Calculations on hafnium germanate (#141) (temperature: 300) with r2SCAN yield a c-axis κ$_{lat}$ at 300 K from first-principles Boltzmann transport (r²SCAN) of 14.29 W/m·K and a κ$_{lat}$/α$_{linear}$ (r2SCAN, 300 K) of 4.68 MW/m.
With r2SCAN+rVV10, we obtain for Zr$_4$InSe$_8$ (#166) a volume-specific absorption cross-section σ$_{abs}$/V of a small sphere in H₂O (400–700 nm) of 16 μm²/μm³ and a volume-specific absorption cross-section σ$_{abs}$/V of a small sphere in H₂O (700–1350 nm) of 3.6 μm²/μm³.
Calculations on the (110) surface of Ca2CuF8 (C2/m) (ending in F over Cu and, on the other side, ending in F over F and Ca) with r2SCAN (remark: The electron affinity lies outside the usual range, so it may be wrong) yield an average surface energy of 0.59 J/m^2, a filled surface-state level above E$_v$ of 0.23 eV and an average isotropic surface stress (positive = tensile) of 0.6 N/m.
With r2SCAN, we obtain for Pt4Sb3As (P-6m2) an average Bader charge of Pt of -0.61 e, an average Bader charge of Sb of 0.75 e and an average Bader charge of As of 0.19 e.
With r2SCAN, we obtain for EuB$_2$F$_8$ (#12) a single-crystal elastic constant C11 of 117 GPa, a single-crystal elastic constant C12 of 37.1 GPa, a single-crystal elastic constant C13 of 40.6 GPa, a single-crystal elastic constant C22 of 107 GPa, a single-crystal elastic constant C23 of 19.8 GPa and a single-crystal elastic constant C33 of 65.9 GPa.
With r2SCAN shifted to the HSE06 gap, we obtain for Y2CrS4 (Pca21) a refractive index extrapolated to infinite wavelength of 2.71, an electronic part of the relative permittivity (ε$_{el}$) of 7.34, an index of refraction at 589 nm of 3.00, a Δn(λ → ∞) of 0.295, a birefringence Δn at 589 nm of 1.169 and a photon energy hν at the 1 per micron onset of direct absorption of 1.61 eV.
Calculations on a neutral vacant O site in MoVCrO$_7$ (#2) (Wyckoff position 2i (0.21, 0.05, 0.6), O-rich limit) with r2SCAN+U yield a variation of the total magnetic moment of 2 μB.
With r2SCAN+rVV10, we obtain for magnesium orthogermanate (#227) a ρ of 4.41 g/cm3, an energy above the convex hull of competing phases of -21 meV atom⁻¹ and a cohesive energy (E$_{coh}$) of 5.35 eV per atom. Experiment gives Mg2GeO4 (Fd-3m) a density of 4.38 g/cm³ (spinel).
With r2SCAN+U, we obtain for NbCe$_6$O$_{12}$ (#148) a Fermi-level density of states of 0.94 per eV per atom.
With r2SCAN, we obtain for Pt$_5$VTi$_2$ (#72) a maximum local magnetic moment of 1.49 μB, a saturation magnetic polarisation J$_s$ of 0.00 T, a modulus of the electron spin polarization P(E$_F$) of 0.00 % and a min(E$_{non}$-FM) − E$_{FM}$ of -22 meV per magnetic atom.
With r2SCAN+rVV10, we obtain for BeZn$_2$O$_3$ (#36) an average volume per atom of 10 A^3/atom.
Calculations on SnPtSe (#198) with r2SCAN yield a G of 61.1 GPa, an elastic modulus (E) of 156 GPa, a negative ratio of transverse to axial strain of 0.28, a ρ of 10.3 g/cm3, a bulk modulus of 116 GPa and a universal anisotropy index (5G_V/G$_R$ + K$_V$/K$_R$ − 6) of 0.12.
With r2SCAN+rVV10 shifted to the HSE06 gap, we obtain for Pa$_2$MgK$_2$Se$_6$ (#12) a refractive index extrapolated to infinite wavelength of 2.18, an electronic part of the relative permittivity (ε$_{el}$) of 4.77, an index of refraction at 589 nm of 2.33, a Δn(λ → ∞) of 0.177, a birefringence Δn at 589 nm of 0.270 and a photon energy hν at the 1 per micron onset of direct absorption of 2.21 eV.
With r2SCAN, we obtain for InPdTm (#189) an average Bader charge of Tm of 1.60 e, an average Bader charge of Pd of -1.40 e and an average Bader charge of In of -0.20 e.
Calculations on beta-germanium(IV) nitride (#176) (under biaxial strain of +1% in the (11$\bar{2}$0) plane) with PBEsol yield an average electron effective mass of 0.24 m0.
With r2SCAN with HSE06's shift, we obtain for a-Se$_{65}$Ge$_{24}$Te$_{11}$ (remark: a learned potential made the glass; this method failed a lab check: Tauc gap, between like materials) a theoretical optical band gap E$_g$ from the Tauc plot of 1.469 eV.
With r2SCANh, we obtain for monoclinic strontium chromate(VI) a theoretical E$_{gap}$ of 4.0 eV. In the lab, it shows a band gap of 2.44 eV (powder, UV-visible diffuse reflectance).
With PBEsol+SOC, we obtain for the (110) surface of LaUAs2 (P4/mmm) (5.9 Å film) a γ$_{surf}$ of 0.9 J/m^2.
Calculations on Ar hopping between interstitial positions in zinc-blende gallium(III) arsenide (net charge 0) with RPA+ on r2SCAN's orbitals yield a 3D migration barrier of 1.03 eV.
With r2SCAN+rVV10, we obtain for GdLiK$_2$Cl$_6$ (#225) a saturation magnetic polarisation J$_s$ of 0.30 T.
With r2SCAN with HSE06 band edges, we obtain for N on Te's site in RuAsTe (P21/c) (in the growth that favours it most) a formation energy (E$_F$ = E$_g$/2) of 4.71 eV.
With r2SCAN, we obtain for YIrGa3 (Pm-3m) an unscreened plasma energy of the conduction electrons of 2.99 eV, a lowest bulk plasmon energy of 15.38 eV, a solar-weighted absorptance of an optically thick sample of 47 %, a visible light transmittance of a 10 nm film of 23 % and an average interband ε₂ between 800 and 2500 nm of 31.
With r2SCAN, we obtain for Co$_{11}$Gd$_3$B$_4$ (#191) a magnetic moment per atom of 0.6 μB per atom. Experimentally, it has a saturation moment per atom of 0.633 μB.
With r2SCAN, we obtain for Zn$_7$Sb$_2$O$_{12}$ (#15) an energy above hull (E$_{hull}$) of 17 meV atom⁻¹, a cohesive energy (E$_{coh}$) of 3.97 eV per atom, a ρ of 6.23 g/cm3 and a formation energy per atom including spin-orbit coupling of -1.609 eV per atom.